Calculated properties

When BaMo2O3(PO4)(P2O7) (Cc, No. 9) is calculated with r2SCAN+U, the rate of change of the band gap with pressure is -10.3 meV/GPa, the calculated change in band gap per unit volumetric strain is 0.58 eV, the calculated hydrostatic deformation potential of the lowest direct gap (dE/d ln V) is 0.58 eV, the logarithmic volume derivative of the magnetic moment is 0.02 and the B is 56.6 GPa. We ran a hybrid's calculation of manganese's light (HSE06 ΔSCF on r2SCAN+U's structure, scaled to measurement) on SrLaZnNbO6 (P2_1, No. 4) and found that its Mn²⁺ photoluminescence (PL) energy is 1.42 eV. We ran HSE06 hybrid DFT on LaMnC2 (P41) and found that its highest spin moment of any atom is 3.382 μ_B. We ran r2SCAN meta-GGA on Mg2CuAu8 (Immm) and found that its interband ε_2 at 0.5 eV is 135, its interband ε_2 at 0.75 eV is 71, its interband ε_2 at 1 eV is 37, its interband ε_2 at 1.25 eV is 22, its interband ε_2 at 1.5 eV is 20 and its interband ε_2 at 2 eV is 8.6. When Sr2Pt4SnSi3 (P-4m2, No. 115) is calculated with r2SCAN meta-GGA, the principal EFG component V_zz at the Sr site is 3.04 ×10²¹ V/m², the (V_xx − V_yy)/V_zz at the Sr site is 0.05, the magnitude of e²qQ/h at the Sr site is 22.5 MHz, the Sr NQR frequency ν_NQR (highest line) is 3.74 MHz, the principal EFG component V_zz at the Sn site is -15.9 ×10²¹ V/m² and the (V_xx − V_yy)/V_zz at the Sn site is 0.00. We ran r2SCAN meta-GGA on TiSnO4 (I-4m2, No. 119) and found that its hole effective mass in the ab plane is 4.4 m_e and its hole mass parallel to the c-axis is 6.1 m_e. When the (11-20) face of PbTe (P6_3/mmc, No. 194) (13.5 Å thick layer) is calculated with r2SCAN meta-GGA, the nearest-neighbor distance averaged over all atoms is 3.107 Å, the film thickness (nucleus to nucleus) is 11.59 Å and the minimum interatomic distance is 3.069 Å. When BaInAl (Pnma) is calculated with r2SCAN meta-GGA, the absorption cross section per particle volume (C_abs/V) for a small sphere immersed in water, 400 to 700 nm is 11 μm²/μm³ and the absorption cross section per particle volume (C_abs/V) for a small sphere immersed in water, 700 to 1350 nm is 3.4 μm²/μm³. We ran r2SCAN+rVV10 on C2H6Br2S (P21/c) and found that its single-crystal elastic constant C11 is 15.9 GPa, its single-crystal elastic constant C12 is 8.2 GPa, its single-crystal elastic constant C13 is 7.9 GPa, its single-crystal elastic constant C22 is 17.7 GPa, its single-crystal elastic constant C23 is 9.7 GPa and its single-crystal elastic constant C33 is 16.3 GPa. When Li5HF4 (R-3m, No. 166) ((0001) plane strained biaxially by +4.5%) is calculated with DFT (PBEsol), the volume per atom is 9 Å3/atom. We ran r2SCAN meta-GGA on CaIn2SnO6 (R3) and found that its constant-volume specific heat capacity at 298 K is 0.406 kJ/(kg K). We ran r2SCAN meta-GGA on Y2Co2Ag (P4/mbm) and found that its ρλ along the worst axis is 21.0 ×10⁻¹⁶ Ω m² and its spin polarization P of the electric current is 46 %. We ran r2SCAN meta-GGA on BeS (R3m, No. 160) (remark: without LO-TO splitting) and found that its highest-frequency Γ mode without LO–TO splitting is 673 1/cm. We ran linear response in r2SCAN on CaAg10Zn2 (Fmmm, No. 69) and found that its dimensionless e-ph coupling constant is 0.28. When scheelite CaWO4 is calculated with HSE06 hybrid DFT, the lattice constant a is 5.262 Å, the length of lattice vector c is 11.41 Å, the calculated density is 6.055 g/cm3, the nearest-neighbor distance averaged over all atoms is 1.893 Å, the distance from oxygen to the closest atom in its first coordination shell is 1.780 Å and the longest O–neighbour distance in the first coordination sphere is 1.780 Å. In experiments on CaWO4 (I41/a), a = 5.242, c = 11.372 Å (scheelite, 298 K, X-ray diffraction) and the density is 6.1 g/cm³ (scheelite, single crystal). When Se at the P position in BaP4Te2 (Pnma, No. 62) (4c site at fractional coordinates (0.1, 0.25, 0.67), growth optimized for forming this defect) is calculated with r2SCAN+rVV10 with HSE06 band edges (remark: further charges may be stable), the energy of formation for net charge +1 with the electron chemical potential at the VBM is 0.40 eV, the energy of formation for net charge 0 with the electron chemical potential at the VBM is 1.42 eV and the energy of formation for net charge -1 with the electron chemical potential at the VBM is 2.35 eV.